HSE06 gives orthorhombic Ag$_{3}$B$_{5}$O$_{9}$ [P2$_{1}$2$_{1}$2$_{1}$, No. 19] a calculated bandgap of 3.28 eV.

r2SCAN+rVV10 predicts that CsRb2BiI6 [R3] has a calculated bandgap of 3.40 eV.

SCAN+rVV10 gives monoclinic C$_{5}$FeSe$_{5}$ [C2/c, No. 15] a calculated bandgap of 1.71 eV.

DD-PBE0 predicts that rhombohedral ScBiSbInO$_{6}$ [R3, No. 146] (under an applied pressure of 8 GPa) has a calculated bandgap of 3.88 eV.

HSE06 gives Cs2AgAlF6 [R-3m] a calculated bandgap of 5.51 eV.

HSE06 predicts that trigonal Mn$_{2}$CaK$_{3}$Cl$_{9}$ [P$\bar{3}$m1, No. 164] has a calculated bandgap of 5.70 eV.

GW (G0W0@r2SCAN) predicts that α-NbO2 [I41/a] has a calculated bandgap of 1.27 eV. In experiments on NbO2 (I41/a), the band gap is 0.88 eV.

r2SCAN+rVV10 predicts that tetragonal MnCsAs [P4/nmm, No. 129] has a calculated bandgap of 1.02 eV.

HSE06 predicts that rhombohedral CTl$_{4}$Cl$_{6}$O [R3m, No. 160] has a calculated bandgap of 1.81 eV.

HSE06 predicts that rhombohedral PuBi$_{3}$K$_{3}$S$_{8}$ [R$\bar{3}$m, No. 166] has a calculated bandgap of 1.87 eV.

MS-PBEl gives cubic Si$_{4}$C$_{3}$Ge [P$\bar{4}$3m, No. 215] ((001)-plane biaxial strain: +3%) a calculated bandgap of 0.00 eV.

HSE06 predicts that tetragonal NpTlRb$_{2}$F$_{8}$ [I$\bar{4}$m2, No. 119] has a calculated bandgap of 2.33 eV.

HSE06 gives Ca4Se3Cl2 [C2/m] a calculated bandgap of 3.66 eV.

r2SCAN predicts that orthorhombic PdCa$_{5}$ [Pmma, No. 51] has a calculated bandgap of 0.00 eV.

r2SCAN gives orthorhombic AlInMgS$_{4}$ [Imma, No. 74] a calculated bandgap of 1.54 eV.

PBEsol+DMFT gives a 2D sheet of rhombohedral Ti$_{2}$PS$_{2}$ [R$\bar{3}$m, No. 166] (1 ML) a calculated bandgap of 0.00 eV.

HSE06 predicts that trigonal CuNa$_{2}$Cs$_{3}$F$_{9}$ [P$\bar{3}$m1, No. 164] has a calculated bandgap of 0.00 eV.

TM gives tetragonal Zn$_{2}$Ni$_{3}$CoSc$_{6}$ [I4mm, No. 107] ((001)-plane biaxial strain: +0.8%) a calculated bandgap of 0.00 eV.

PBEsol+SOC predicts that HfFe2Al [Fm-3m] has a calculated bandgap of 0.00 eV.

LDA gives tetragonal Fe$_{2}$Na$_{2}$OTe$_{2}$ [I4/mmm, No. 139] a calculated bandgap of 0.00 eV.

DD-r2SCANH with spin-orbit coupling gives tetragonal GaPO$_{4}$ [I$\bar{4}$, No. 82] a calculated bandgap of 9.61 eV. In experiments on GaPO4 (P3121), the band gap is 7.1 eV.

r2SCAN gives tetragonal ZnCuMg [P$\bar{4}$m2, No. 115] a calculated bandgap of 0.00 eV.

HSE06 predicts that triclinic C$_{11}$H$_{11}$IN$_{2}$O$_{2}$ [P$\bar{1}$, No. 2] has a calculated bandgap of 2.69 eV.

HSE06 predicts that Tl2CS3 [C2/c] has a calculated bandgap of 2.87 eV.

HSE06 predicts that rhombohedral InKS$_{2}$ [R3m, No. 160] (fixed TlInS$_{2}$ cell) has a calculated bandgap of 2.91 eV.

HSE06 gives trigonal InZnON [P3m1, No. 156] a calculated bandgap of 1.10 eV.

HSE06 predicts that monoclinic La$_{6}$SiS$_{3}$Cl$_{2}$ [C2/m, No. 12] has a calculated bandgap of 0.00 eV.

r2SCAN predicts that hexagonal NbScB$_{4}$ [P6/mmm, No. 191] has a calculated bandgap of 0.00 eV.

r2SCAN+U+rVV10 predicts that tetragonal Cr$_{2}$CuO$_{4}$ [I4$_{1}$/amd, No. 141] has a calculated bandgap of 0.54 eV.

PBEsol+DMFT gives monoclinic Ag$_{5}$V [P2/m, No. 10] a calculated bandgap of 0.00 eV.

vdW-DF-cx gives GdCd4O(BO3)3 [Cm] a calculated bandgap of 2.06 eV.

PBEsol+D3(BJ)+SOC gives wurtzite MgSe (-4.5% biaxial (10$\bar{1}$0) strain at constant perpendicular cell length) a calculated bandgap of 2.86 eV. In the lab, unstrained MgSe (zincblende, F-43m) shows a band gap of 4.0 eV.